Computed values

At the r2SCAN level, BN: monolayer hexagonal BN with 3 C added and 2 N removed, structure ee7542 shows an energy change from the start of -5.03 eV.

At the PBEsol+DMFT at 600 K level, MnSe (manganese(II) selenide) (P-43m, no. 215) (double counting: following, kelvin: 600) shows a proportion of states on the magnetic ions at the poorer edge of the DMFT band gap, defined as 0 if the gap is absent or set by a broad band of 0.0 %.

At the r2SCAN+rVV10 level, Cs2HgPdCl6 (Fm-3m) shows a density of 4.81 g/cc, an energy relative to competing phases of 27 meV per atom, a cohesive energy E<sub>c</sub> of 2.92 eV/atom and a density of states at the Fermi energy of 0.10 per eV per atom.

Measurements on unstrained AlN (P63mc) find a volume of 10.43 Å³/atom (diffraction). At the PET-MAD-S 1.6 (machine-learned potential) level, AlN (aluminum nitride) ([1-100] axis strained uniaxially by +3%) shows an average volume per atom of 11 Å³ per atom.

According to r2SCAN, U<sub>2</sub>BeSi (Pmn2<sub>1</sub>, no. 31) has a density of 11.90 g/cc, a cohesive energy E<sub>c</sub> of 5.02 eV/atom and a density of states at the Fermi energy of 0.87 per eV per atom.

At the PBE level, NaOCN (sodium cyanate) (P2<sub>1</sub>2<sub>1</sub>2<sub>1</sub>, no. 19) shows a density of 1.56 g/cc, an energy relative to competing phases of 41 meV per atom and a cohesive energy E<sub>c</sub> of 5.25 eV/atom.

At the r2SCAN level, VCr<sub>2</sub>AlC<sub>2</sub> (P6<sub>3</sub>/mmc, no. 194) shows a largest atom-resolved magnetic moment of 1.68 μ_B, a magnetization of 0.62 T, an unsigned degree of spin polarisation at E<sub>F</sub> of 43 % and an E(lowest non-FM order) − E(FM) of 7 meV per magnetic atom.

According to HSE06+D3, Sn<sub>2</sub>P<sub>2</sub>Se<sub>6</sub> (tin selenohypodiphosphate) (R-3, no. 148) has a total magnetic moment per atom of 0.0 Bohr magnetons per atom.

At the r2SCAN level, KInS2 (I-42d) shows an enthalpy of formation of -1.1 eV/atom.

When CoAl2O4 (Fd-3m) is measured, the ordered moment is 1.9 μB (spinel, for Co, 3 K, neutron powder diffraction). At the PBEsol level, cobalt aluminum oxide spinel shows a maximum atom-resolved spin moment of 2.351 μ_B.

In experiments on ZrTiO4 (orthorhombic alpha-PbO2 type, disordered, Pbcn), the formation enthalpy is -2015 kJ/mol (powder, 298 K, oxide-melt solution calorimetry with tabulated oxide enthalpies). According to LDA, ZrTiO<sub>4</sub> (zirconium titanate) (Pca2<sub>1</sub>, no. 29) has an enthalpy of formation of -3.6 eV/atom.

According to PBE, Zr<sub>2</sub>Si (dizirconium silicide) (I4/mcm, no. 140) has a D(E) averaged from about 0.2 eV below to about 0.2 eV above E<sub>F</sub> of 0.508 states/eV per atom.

Measurements on unstrained AlP (F-43m) find a smallest direct gap of 3.62 eV. At the HSE06@PBE level, zinc blende aluminium phosphide (F-43m, no. 216) ([111] axis strained uniaxially by -1%) shows a calculated smallest valence-to-conduction band gap at the same k-point of 4.125 eV.

At the r2SCAN level, Y<sub>2</sub>Tc<sub>3</sub>Ru (P6<sub>3</sub>/mmc, no. 194) shows a density of 8.75 g/cc, an energy relative to competing phases of -33 meV per atom, a cohesive energy E<sub>c</sub> of 5.79 eV/atom and a density of states at the Fermi energy of 1.04 per eV per atom.

According to LDA, matlockite-type BaFI (remark: doubtful) has a hole effective mass (harmonic mean over directions) of 0.810 m0.

At the HSE06@PBE level, a film, in (10-10) orientation, of LiCl (lithium chloride) (t ≈ 14 Å, outermost Cl atoms replaced with Br) shows a calculated smallest valence-to-conduction band gap at the same k-point of 5.911 eV.

At the PBEsol level, Ca<sub>3</sub>Al<sub>8</sub>B<sub>12</sub> (P4/mmm, no. 123) (wavelength: 555, thickness: 10) shows a b* (yellowness/blueness) of 5, a C* value in CIELAB colour space of 6, an α<sub>sol</sub> (flat surface) of 33 %, a light transmittance τ<sub>v</sub> of a layer of thickness 10 nm under daylight illumination of 18 %, a width of the photon-energy interval showing hyperbolic behaviour of 0.20 eV and a reflectance difference between polarizations at 555 nm of 4 points.

At the rev-vdW-DF2 level, Na2ZrS3 (P21/m) shows a total magnetic moment per atom of 0.0 Bohr magnetons per atom.

At the r2SCAN level, Li<sub>5</sub>Ni<sub>6</sub>Cu<sub>9</sub> (R-3m, no. 166) shows an average volume per atom of 11 Å³ per atom.

At the HSE06@PBE level, a sheet of WSe2 (+2% biaxial strain in its plane) shows a calculated smallest valence-to-conduction band gap at the same k-point of 1.782 eV.

At the r2SCAN+rVV10 level, CuGeI<sub>3</sub> (P-3m1, no. 164) shows a density of 5.42 g/cc and a cohesive energy E<sub>c</sub> of 2.77 eV/atom.

At the r2SCAN level, Ta<sub>2</sub>CSi (Pmm2, no. 25) shows an enthalpy of formation of -0.2 eV/atom.

At the r2SCAN+rVV10 level, K<sub>2</sub>PtBr<sub>5</sub> (Cmcm, no. 63) shows an enthalpy of formation of -1.2 eV/atom.

At the PBEsol level, NbMo<sub>2</sub> (I4/mmm, no. 139) shows an orientationally averaged ρλ figure of merit of 8.012 10⁻¹⁶ Ω m², a ρλ figure of merit for basal-plane transport of 7.634 10⁻¹⁶ Ω m², a product of resistivity and electron mean free path along the c direction of 8.893 10⁻¹⁶ Ω m², a polycrystalline Poisson's ratio ν (Hill average) of 0.315, a polycrystalline longitudinal sound velocity of 6.266 km/s and a v<sub>t</sub> (polycrystal) of 3.257 km/s.